Sc<sub>3</sub>Hf<sub>4</sub> (P6<sub>3</sub>/m, No. 176) by r2SCAN -> energy above hull (E<sub>hull</sub>) 15 meV/atom, cohesion energy 5.35 eV per atom, total DOS at the Fermi energy 1.06 per eV per atom, bare Sommerfeld coefficient 17.50 mJ/(mol K²), ρ<sub>calc</sub> 8.70 g/cm^3, formation energy per atom including spin-orbit coupling 0.008 eV per atom
Co9Ge4B2 (I-42m) by r2SCAN+DMFT at 600 K with a fixed double counting -> magnetic-ion share of the DMFT DOS at the gap edge where that share is smaller (0 if gapless or if a wide band sets the gap) 0.00 %, electronic heat capacity coefficient by DMFT 50.7 mJ/(mol K²)
Ba<sub>5</sub>PbI<sub>4</sub> (I4/m, No. 87) by r2SCAN+rVV10 -> energy above hull (E<sub>hull</sub>) 0.0 meV/atom, cohesion energy 3.52 eV per atom, total DOS at the Fermi energy 0.44 per eV per atom, bare Sommerfeld coefficient 10.4 mJ/(mol K²), ρ<sub>calc</sub> 5.37 g/cm^3, formation energy per atom including spin-orbit coupling -1.509 eV per atom
CsCl-type NiSi by r2SCAN, harmonic, at constant volume -> harmonic heat capacity C<sub>V</sub> at 298 K (r2SCAN) 45.2 J/(mol K); vs experimental value: NiSi (Pnma): heat capacity = 45.54 J/(mol K) (298.15 K, adiabatic calorimetry)
Ti<sub>5</sub>P<sub>3</sub>O (P6<sub>3</sub>/mcm, No. 193) by r2SCAN -> energy above hull (E<sub>hull</sub>) 6 meV/atom, cohesion energy 5.67 eV per atom, total DOS at the Fermi energy 0.41 per eV per atom, bare Sommerfeld coefficient 8.73 mJ/(mol K²), ρ<sub>calc</sub> 5.00 g/cm^3
Cs<sub>6</sub>InAs<sub>3</sub> (P2<sub>1</sub>/m, No. 11) by r2SCAN+rVV10 -> vibrational contribution to the entropy at 50 K 140 J/(mol K), vibrational contribution to the entropy at 100 K 279 J/(mol K), vibrational contribution to the entropy at 200 K 441 J/(mol K), vibrational contribution to the entropy at 298 K 538 J/(mol K), vibrational contribution to the entropy at 600 K 711 J/(mol K), vibrational contribution to the entropy at 1000 K 838 J/(mol K)
CrNiSb2 (P-3m1) by r2SCAN, quasi-harmonic to first order, at constant pressure, with the electrons' part, if any -> r2SCAN-calculated heat capacity Cp at 300 K 98.4 J/(mol K)
(100) YNi<sub>2</sub>SiP surface (I4mm, No. 107), film thickness 5.8 Å by PBEsol+DMFT -> electronic heat capacity coefficient 7.110 mJ/(mol K²)
PtPdNi<sub>2</sub>, (11-20)-oriented slab, ≈8-Å-thick layer by PBEsol+DMFT -> electronic heat capacity coefficient 49.20 mJ/(mol K²)
Cu3NiTe2Se2 (Cmm2) by PBEsol+DMFT -> electronic heat capacity coefficient 10.704 mJ/(mol K²)
Sb<sub>4</sub>Te<sub>3</sub> (R-3m, No. 166) by r2SCAN+rVV10 -> heat capacity per unit mass at 300 K 0.200 J/g·K, electronic specific heat C<sub>el</sub> 0.7 J/(mol K)
MoPd<sub>4</sub>Pt<sub>4</sub> (I4/mmm, No. 139) by r2SCAN -> energy above hull (E<sub>hull</sub>) 9 meV/atom, cohesion energy 5.13 eV per atom, total DOS at the Fermi energy 0.76 per eV per atom, bare Sommerfeld coefficient 16.02 mJ/(mol K²), ρ<sub>calc</sub> 16.02 g/cm^3, formation energy per atom including spin-orbit coupling -0.151 eV per atom
ScO (Fm-3m) by r2SCAN -> energy above hull (E<sub>hull</sub>) 98 meV/atom, cohesion energy 6.55 eV per atom, total DOS at the Fermi energy 0.45 per eV per atom, bare Sommerfeld coefficient 2.14 mJ/(mol K²), ρ<sub>calc</sub> 4.61 g/cm^3
CrNbO<sub>4</sub> (P2/c, No. 13) by a learned potential, harmonic, on a structure that the potential relaxed and DFT didn't -> upper-to-lower edge frequency ratio of the lowest phonon band gap (machine-learning potential, 1 if no gap) 1, vibrational zero-point energy calculated with a machine learning force field 75.8 meV/atom, vibrational entropy at 298 K from a machine-learning potential 91.8 J/(mol K)
Ca<sub>3</sub>Y<sub>2</sub>Si<sub>3</sub>O<sub>12</sub> (Ia-3d, No. 230) by r2SCAN -> C<sub>v</sub>(50 K) 38 J/(mol K), C<sub>v</sub>(100 K) 132 J/(mol K), C<sub>v</sub>(200 K) 274 J/(mol K), C<sub>v</sub>(298 K) 354 J/(mol K), C<sub>v</sub>(600 K) 448 J/(mol K), C<sub>v</sub>(1000 K) 480 J/(mol K)
Ba<sub>4</sub>ZnSn (C2/c, No. 15) by r2SCAN -> energy above hull (E<sub>hull</sub>) 80 meV/atom, cohesion energy 2.53 eV per atom, total DOS at the Fermi energy 0.43 per eV per atom, bare Sommerfeld coefficient 6.00 mJ/(mol K²), ρ<sub>calc</sub> 4.34 g/cm^3, formation energy per atom including spin-orbit coupling -0.380 eV per atom
BaPtZn<sub>3</sub> (Cmcm, No. 63) by r2SCAN -> energy above hull (E<sub>hull</sub>) 37 meV/atom, cohesion energy 2.91 eV per atom, total DOS at the Fermi energy 0.43 per eV per atom, bare Sommerfeld coefficient 5.10 mJ/(mol K²), ρ<sub>calc</sub> 7.90 g/cm^3, formation energy per atom including spin-orbit coupling -0.471 eV per atom
Zr<sub>3</sub>FeGe<sub>3</sub> (C2/m, No. 12) by r2SCAN -> energy above hull (E<sub>hull</sub>) 27 meV/atom, cohesion energy 5.50 eV per atom, total DOS at the Fermi energy 0.39 per eV per atom, bare Sommerfeld coefficient 6.44 mJ/(mol K²), ρ<sub>calc</sub> 7.33 g/cm^3
high-temperature BaGeO<sub>3</sub> by r2SCAN -> vibrational contribution to the entropy at 50 K 15.5 J/(mol K), vibrational contribution to the entropy at 100 K 43.0 J/(mol K), vibrational contribution to the entropy at 200 K 89.5 J/(mol K), vibrational contribution to the entropy at 298 K 125.5 J/(mol K), vibrational contribution to the entropy at 600 K 200.5 J/(mol K), vibrational contribution to the entropy at 1000 K 261.5 J/(mol K)
CaMgSe<sub>2</sub> (R-3m, No. 166) by r2SCAN -> C<sub>v</sub>(50 K) 28.4 J/(mol K), C<sub>v</sub>(100 K) 66.0 J/(mol K), C<sub>v</sub>(200 K) 88.8 J/(mol K), C<sub>v</sub>(298 K) 94.8 J/(mol K), C<sub>v</sub>(600 K) 98.4 J/(mol K), C<sub>v</sub>(1000 K) 99.2 J/(mol K)
La<sub>3</sub>Mg<sub>3</sub>IrPt<sub>2</sub> (P-62m, No. 189) by r2SCAN -> energy above hull (E<sub>hull</sub>) 9 meV/atom, cohesion energy 4.78 eV per atom, total DOS at the Fermi energy 0.65 per eV per atom, bare Sommerfeld coefficient 13.86 mJ/(mol K²), ρ<sub>calc</sub> 8.50 g/cm^3, formation energy per atom including spin-orbit coupling -0.829 eV per atom
Ni<sub>4</sub>HgSb<sub>12</sub> (Im-3, No. 204) by r2SCAN+rVV10, harmonic, at constant volume -> harmonic heat capacity C<sub>V</sub> at 298 K (r2SCAN) 408 J/(mol K)
Li<sub>2</sub>HF (C2/m, No. 12) by PBEsol (remark: doubtful) -> mean coefficient of linear thermal expansion at T = 300 K 30.54 ×10⁻⁶ K⁻¹, mode-averaged Grüneisen parameter at T = 300 K 1.393, isobaric heat capacity at 300 K 69.44 J/(mol K), entropy at 298.15 K 53.64 J/(mol K)
PbCuAsO<sub>4</sub> (P-1, No. 2) by r2SCAN -> vibrational contribution to the entropy at 50 K 27.3 J/(mol K), vibrational contribution to the entropy at 100 K 67.2 J/(mol K), vibrational contribution to the entropy at 200 K 133.0 J/(mol K), vibrational contribution to the entropy at 298 K 182.7 J/(mol K), vibrational contribution to the entropy at 600 K 287.0 J/(mol K), vibrational contribution to the entropy at 1000 K 371.7 J/(mol K)
CsCa(CO<sub>3</sub>)F (P-62m, No. 189) by r2SCAN -> C<sub>v</sub>(50 K) 36.4 J/(mol K), C<sub>v</sub>(100 K) 77.7 J/(mol K), C<sub>v</sub>(200 K) 112.0 J/(mol K), C<sub>v</sub>(298 K) 128.1 J/(mol K), C<sub>v</sub>(600 K) 153.3 J/(mol K), C<sub>v</sub>(1000 K) 165.2 J/(mol K)
Hf<sub>2</sub>TiPd<sub>4</sub>Sb<sub>4</sub> (Pm, No. 6) by r2SCAN -> energy above hull (E<sub>hull</sub>) 91 meV/atom, cohesion energy 4.63 eV per atom, total DOS at the Fermi energy 0.17 per eV per atom, bare Sommerfeld coefficient 4.4 mJ/(mol K²), ρ<sub>calc</sub> 9.85 g/cm^3, formation energy per atom including spin-orbit coupling -0.625 eV per atom
SrNbV<sub>2</sub>O<sub>8</sub> (P-3m1, No. 164) by r2SCAN+U -> energy above hull (E<sub>hull</sub>) 91 meV/atom, total DOS at the Fermi energy 0.15 per eV per atom, bare Sommerfeld coefficient 4.3 mJ/(mol K²), ρ<sub>calc</sub> 3.74 g/cm^3
Y5CuAl4 (P4/mmm) by r2SCAN -> energy above hull (E<sub>hull</sub>) 53 meV/atom, cohesion energy 4.27 eV per atom, total DOS at the Fermi energy 0.62 per eV per atom, bare Sommerfeld coefficient 14.6 mJ/(mol K²), ρ<sub>calc</sub> 4.46 g/cm^3
Ag<sub>2</sub>ZnSiSe<sub>4</sub> (I-4, No. 82) by r2SCAN+rVV10, harmonic, at constant volume -> harmonic heat capacity C<sub>V</sub> at 298 K (r2SCAN) 186.4 J/(mol K)
Gd<sub>2</sub>Co<sub>3</sub>Zn<sub>14</sub> (R-3m, No. 166) by r2SCAN -> energy above hull (E<sub>hull</sub>) 15 meV/atom, cohesion energy 2.49 eV per atom, total DOS at the Fermi energy 0.39 per eV per atom, bare Sommerfeld coefficient 17.7 mJ/(mol K²), ρ<sub>calc</sub> 8.21 g/cm^3
Au<sub>3</sub>NbTe<sub>4</sub> (P-42m, No. 111) by PBEsol+DMFT -> electronic heat capacity coefficient 2.320 mJ/(mol K²)
Sc<sub>8</sub>CoNi<sub>2</sub> (C2/m, No. 12) by r2SCAN -> energy above hull (E<sub>hull</sub>) 3 meV/atom, cohesion energy 4.44 eV per atom, total DOS at the Fermi energy 0.81 per eV per atom, bare Sommerfeld coefficient 21.0 mJ/(mol K²), ρ<sub>calc</sub> 4.17 g/cm^3